Calculated properties

According to PET-OMat-S (machine-learned potential), NbFeNi2 in P4/mmm has an E_f of -0.17 eV/atom.

According to r2SCAN+rVV10, Si₂Te in No. 59 has an E_f of 0.07 eV/atom.

As measured, Pd3Pb (Pm-3m) has a formation enthalpy of -118 kJ/mol (by direct synthesis calorimetry). According to revTPSS, Pd3Pb in Pm-3m has an E_f of -0.31 eV/atom.

At the r²SCAN level, TiZn₂ in No. 189 shows an E_f of -0.21 eV/atom.

At the r²SCAN level, Ba₃GaO₄F in No. 140 shows an E_f of -3.00 eV/atom.

According to r²SCAN, CaMg₂Ag₂Sn₂ in No. 166 has an E_f of -0.34 eV/atom.

At the MACE-MPA-0 (machine-learned potential) level, HfTiMoNi in F-43m shows an E_f of -0.24 eV/atom.

According to SevenNet-l3i5 (machine-learned potential), a sheet of InC12 has an E_f of -0.04 eV/atom.

According to r2SCAN+rVV10, Ca₃MgI₂Br₆ in No. 12 has an E_f of -2.00 eV/atom.

According to r²SCAN, LaAgZnAl2 in I-4m2 has an E_f of -0.42 eV/atom.

According to r2SCAN+U, V2SiO5 in Fddd has an E_f of -2.75 eV/atom.

In the lab, ThN (Fm-3m) shows a formation enthalpy of -93.5 kcal/mol (single crystal, 298 K). At the HSE06+D3 level, NaCl-type ThN shows an E_f of -1.77 eV/atom.

At the r²SCAN level, LaHfCo in No. 129 shows an E_f of -0.13 eV/atom.

According to revTPSS, SbSe₂ in No. 205 (remark: doubtful: it includes the strain energy of another functional's geometry) has an E_f of -0.02 eV/atom.

Experiment gives GeS2 (phase not stated) a formation enthalpy of -125.4 kJ/mol (298 K). At the SCAN level, orthorhombic GeS₂ shows an E_f of -0.38 eV/atom.

In the lab, CaZrO3 (Pnma) shows a formation enthalpy of -1776 kJ/mol (powder, 298.15 K, hydrofluoric acid solution calorimetry). At the r2SCAN+rVV10 level, orthorhombic CaZrO₃ in No. 62 shows an E_f of -3.66 eV/atom.

According to r²SCAN, Zr2IrSi2 in C2/m has an E_f of -1.07 eV/atom.

At the PBEsol level, MoCu₃ in No. 59 shows an E_f of 0.34 eV/atom.

According to RPA@r2SCAN, L10 VIr in No. 123 has an E_f of -0.53 eV/atom.

At the r2SCAN+rVV10 level, K₂PtICl₃ in No. 38 shows an E_f of -1.46 eV/atom.

At the r²SCAN level, CaCuGa in No. 44 shows an E_f of -0.38 eV/atom.

According to mBEEF, CrFe in No. 51 (remark: doubtful: it includes the strain energy of another functional's geometry) has an E_f of 0.43 eV/atom.

According to r²SCAN, CaMg₂In in No. 59 has an E_f of -0.28 eV/atom.

According to MACE-MPA-0 (machine-learned potential), HfTa₂Mn₃ in No. 139 (I4/mmm configuration, 67% heteroatomic pairs) has an E_f of -0.26 eV/atom.

According to r²SCAN, Li₂Ni₄As₃P in No. 38 has an E_f of -0.46 eV/atom.

According to HSE06, Be₂Zn₂Te₃S in No. 8 (remark: doubtful: it includes the strain energy of another functional's geometry) has an E_f of -0.55 eV/atom.

According to r²SCAN, InHf₃N₂ in No. 194 has an E_f of -1.37 eV/atom.

At the PET-OMAD-S (machine-learned potential) level, MoSi₂C₃ in No. 119 shows an E_f of 0.17 eV/atom.

According to HSE06, Lu₂TiO₅ in No. 63 has an E_f of -3.48 eV/atom.

According to r²SCAN, BaLa2PdO5 in P4/mbm has an E_f of -2.91 eV/atom.

At the r2SCAN+rVV10 level, Ba₂SnI₆ in No. 12 shows an E_f of -1.79 eV/atom.

At the r²SCAN level, NbFeGa in No. 74 shows an E_f of -0.28 eV/atom.